Computed values

| Formula | Symmetry | System | Method | Remark | Result | measured |
|---|---|---|---|---|---|---|
| Al$_6$GaP$_3$As$_4$ | R3m, No. 160 | - | hybrid DFT (HSE06) | - | calculated minimum vertical band gap 2.495 eV; harmonic mean of the directional hole effective masses 0.304 m_0 | - |
| Cs$_2$MoO$_2$S$_2$ | C2/c, No. 15 | - | r²SCAN+D3(BJ) | - | calculated minimum vertical band gap 2.676 eV | - |
| Ge$_2$C | I$\bar{4}$m2, No. 119 | - | hybrid DFT (HSE06) | doubtful | calculated minimum vertical band gap 0.483 eV | - |
| Sc$_4$GaN$_5$ | C2/m, No. 12 | - | HISS | - | calculated minimum vertical band gap 2.888 eV; harmonic mean of the directional hole effective masses 0.469 m_0 | - |
| tungsten trioxide | Pm$\bar{3}$m, No. 221 | +4.5% shear strain between [001] and [110] | DFT (PBEsol) | - | calculated minimum vertical band gap 1.489 eV | unstrained WO3 (P21/c): smallest direct gap 3.5 eV (direct optical gap, photoelectrochemical) |
| CsRbMg3SiAs4 | P2 | +1.5% shear strain between [010] and [100] | DFT (r2SCAN) | - | calculated minimum vertical band gap 1.642 eV | - |
| Sr$_3$MoO$_6$ | C2/m, No. 12 | at 20 GPa | evGW@r²SCAN | - | calculated minimum vertical band gap 5.040 eV; median photon energy of the optical transitions 10.84 eV | - |
| Al$_2$B$_4$As$_3$Sb$_3$ | P3m1, No. 156 | on the lattice of Ga2B4As3Sb3 | DFT (LDA) | - | calculated minimum vertical band gap 0.434 eV | - |
| calcium hexafluorotitanate | Fm$\bar{3}$m, No. 225 | (001)-oriented surface, 8.2 Å film | GW (G0W0@PBEsol) | - | calculated minimum vertical band gap 10.37 eV | - |
| Cs3LiMoWO8 | P3m1 | - | hybrid DFT (HSE06) | - | calculated minimum vertical band gap 5.975 eV | - |
| Cd$_5$SSe$_3$Te | R3m, No. 160 | at 8 GPa | TASK | - | calculated minimum vertical band gap 1.446 eV | - |
| Mg2C3 | Pnnm | +1% biaxial strain in the (001) plane | r²SCANh | - | calculated minimum vertical band gap 3.435 eV | - |
| Cs$_2$SiGeH$_6$ | Pm, No. 6 | - | r²SCANh+SOC | - | calculated minimum vertical band gap 3.174 eV | - |
| CdSbO$_2$F | P2$_1$/m, No. 11 | - | HSEsol | - | calculated minimum vertical band gap 3.060 eV | - |
| Al$_4$NAs$_2$Sb | I$\bar{4}$, No. 82 | on the lattice of Ga4NAs2Sb | hybrid DFT (HSE06) | - | calculated minimum vertical band gap 0.815 eV | - |
| Te2BiAsCl2 | Cm | - | OFR2 | - | calculated minimum vertical band gap 0.968 eV | - |
| LuHAt$_2$ | P6$_3$/mmc, No. 194 | - | DSH | - | calculated minimum vertical band gap 4.190 eV | - |
| BaZrN$_2$ | P4/nmm, No. 129 | at 4 GPa | rSCAN | - | calculated minimum vertical band gap 1.416 eV | BaZrN2 (P4/nmm) at ambient pressure: smallest direct gap 1.99 eV (298 K, diffuse reflectance) |
| Y$_2$S$_2$Se | Immm, No. 71 | +2.25% shear strain between [010] and [100] | GW (G0W0@PBEsol) | - | calculated minimum vertical band gap 3.286 eV | - |
| TeAsBr | P3m1, No. 156 | - | GW (G0W0@r²SCAN) | - | calculated minimum vertical band gap 1.687 eV | - |
| Ag2ZnTiS2Te2 | Fmm2 | - | hybrid DFT (HSE06) | - | calculated minimum vertical band gap 1.013 eV | - |
| Cd$_6$S$_2$SeTe$_3$ | Cm, No. 8 | +2% biaxial strain in the (001) plane | hybrid DFT (HSE06) | - | calculated minimum vertical band gap 1.260 eV | - |
| NaO | Immm | (100) surface, 12.5 Å film | hybrid DFT (HSE06) | - | calculated minimum vertical band gap 2.998 eV | - |
| Ga$_2$AlAs$_3$ | P3m1, No. 156 | - | CAM-B3LYP | - | calculated minimum vertical band gap 4.018 eV | - |